Calculations on Pd3Rb2Te4 (#70) (temperature: 300) with Boltzmann equation in PET-MAD, on a structure that the potential relaxed and DFT didn't yield a direction-averaged lattice thermal conductivity at room temperature from the phonon BTE with a machine-learning interatomic potential of 0.39 W/m-K, a phonon thermal conductivity in the direction of highest conductivity at room temperature from Boltzmann transport calculations with an ML potential of 0.52 W/m-K, a LTC in the most thermally resistive direction at room temperature from the phonon Boltzmann equation with MLIP force constants of 0.19 W/m-K, a κL anisotropy (max/min) at room temperature from the phonon BTE with an ML potential of 2.76, a κL,avg (300 K, isotopically pure, BTE, MLIP) of 0.39 W/m-K and an average phonon linewidth-to-frequency ratio at room temperature from the Boltzmann transport equation with a machine-learned interatomic potential of 4.1 %.
Calculations on a (010) slab of HfCs2S3 (#11) (7.7 Å film) with DFT-PBEsol yield an average distance from each atom to its closest neighbor of 2.692 Å, a slab thickness between the outermost nuclei of 7.135 Å and a smallest interatomic separation of 2.341 Å.
With DFT-r2SCAN, we obtain for AlB2-type yttrium diboride (-0.75% biaxial strain in the (10-10) plane) a softest optical mode frequency at q = 0 (negative if unstable) of 359.1 cm⁻¹, an electron-phonon coupling parameter of 0.408 and an electronic MFP λe (T = 300 K) of 9.981 nm.
With PBEsol, Reuss's bound at 300 K, we obtain for TaCaN2 (#166) a Reuss lower bound on the bulk modulus at room temperature from GGA-PBEsol of 204 GPa.
Calculations on Pb4B5P5O24 (#146) with DFT-r2SCAN (remark: without LO-TO splitting) yield a highest-frequency Γ mode without LO–TO splitting of 1309 cm⁻¹.
With r2SCAN+rVV10, we obtain for UON (#166) a net magnetization of 0.33 μB/atom.
Calculations on cubic boron arsenide with MACE-MPA-0+D3(BJ) (machine-learned potential) yield a cell volume per atom of 13.6 Å3/atom. Experiment gives it a volume of 13.63 Å³/atom (diffraction).
With r2SCAN+rVV10, we obtain for WPo3O9 (#173) a minimum optical phonon frequency at q = 0 of 35 cm⁻¹, a maximum zone-center phonon frequency with LO-TO splitting of 800 cm⁻¹ and a smallest principal static dielectric constant of 50.44.
Calculations on CrAlSbO6 (#102) (u: 5.6, double counting: following, kelvin: 600) with PBEsol+DMFT at 600 K with U = 5.6 eV, paramagnetic yield a PM-state E_gap (DMFT) of 0.0 eV, a maximum persistent local magnetic moment along one axis in the paramagnetic state (DMFT) of 2.0 μ_B and a largest instantaneous local magnetic moment along one axis from DMFT of 2.33 μ_B.
Calculations on TaSiI3Cl5 (#6) with DFT-HSE06 yield a calculated band-gap energy of 2.29 eV.
With HSE06@PBE, we obtain for Be2C (Fm-3m) (+3% biaxial strain in the (001) plane, other dimensions held) a calculated band-gap energy of 1.45 eV.
Calculations on W4S3Se5 (#156) with PET-MAD-S 1.6+D3(BJ) (machine-learned potential) yield a cell volume per atom of 19.6 Å3/atom.
Calculations on Ti2CH2 (#164) with DFT-r2SCAN yield a bulk modulus K of 193 GPa.
Calculations on Bi3Pd5 (#193) with DFT-PBE yield a net magnetization of 0.00 μB/atom.
Calculations on ZnPt2Zr (#225) with DFT-r2SCAN yield a ΔHf of -0.90 eV/atom.
With DFT-r2SCAN, we obtain for Pt5KSi3 (#63) a D_calc of 11.58 g/cm^3, a cohesive energy (E_coh) of 5.47 eV/atom and a density of states at the Fermi level of 0.31 per eV per atom.
Calculations on TaHfN2 (#187) with DFT-PBEsol yield a resistivity–mean free path product in the basal plane of 19.11 10⁻¹⁶ Ω m² and a ρ0 × λ (∥ c) of 7.893 10⁻¹⁶ Ω m².
Calculations on NaLaS2 (sodium lanthanum sulfide) (#10) with an optimally tuned hybrid (PBE-based) yield a tuned short-range Hartree–Fock exchange fraction of 34.5 % and a spatial spread of the Wannier orbital on which the hybrid functional is tuned of 2.27 Å².
With DFT (LDA), we obtain for SrB2C6 (#191) a calculated band-gap energy of 0.00 eV.
With r2SCAN+rVV10, we obtain for NaOH·3H2O (#7) a D_calc of 1.75 g/cm^3, an energy above the lowest-energy combination of other phases of 21 meV per atom and a cohesive energy (E_coh) of 3.58 eV/atom.
Calculations on rock salt niobium monocarbide (#225) (+3% biaxial strain in the (001) plane) with DFT-r2SCAN yield a cell volume per atom of 11.8 Å3/atom. Measurements on unstrained NbC (Fm-3m) find a volume of 11.16 Å³/atom (diffraction).
Calculations on Hf4CN3 (#221) with DFT-PBEsol yield a cell volume per atom of 11.6 Å3/atom.
With r2SCAN+rVV10, we obtain for a (001) slab of IrPtCl8 (#12) a γ_surf of 0.12 J/m².
With r2SCAN+rVV10, we obtain for La3CsSb2Te2 (#194) a ΔHf of -1.63 eV/atom.